{"compound": "Al2La3NiO9", "space_group": "#150", "method": "r2SCAN+U", "μ_0M_s [T]": 0.070}
{"compound": "PaPm3Rb3S8", "space_group": "#166", "method": "r2SCAN+rVV10", "m_e* [m₀]": 0.80}
{"compound": "La2Pd2Y3", "space_group": "#12", "system": "(001) facet, Y termination above Pd", "method": "r²SCAN", "surface energy [J/m²]": 1.0}
{"compound": "I4K2Pd", "space_group": "#139", "method": "HSE06", "calculated E_g (direct) [eV]": 2.05, "calculated band-gap energy (incl. SOC) [eV]": 1.63, "calculated spin-orbit-corrected direct band-gap energy [eV]": 1.96}
{"compound": "BaTiSe3", "space_group": "P63/mmc", "system": "(21-30) surface, ending in half a plane of Se over Se (out of BaSe), Ba (out of BaSe), half a plane of Se and 2 Ti", "method": "r2SCAN+rVV10", "surface energy [J/m²]": 0.5}
{"compound": "Bi2Ca2O7", "space_group": "#15", "method": "r²SCAN", "ρ [g/cm^3]": 6.54, "formation energy ΔE_cp relative to the most competing phases [meV atom⁻¹]": -23, "E_coh [eV per atom]": 4.47}
{"compound": "BaBr5Cu", "space_group": "#15", "method": "HSE06", "calculated bandgap energy [eV]": 0.6}
{"compound": "MgSiF6", "space_group": "R-3", "method": "a hybrid's calculation of manganese's light (HSE06 ΔSCF on r2SCAN+U's structure, scaled to measurement)", "Mn²⁺ emission energy [eV]": 2.31}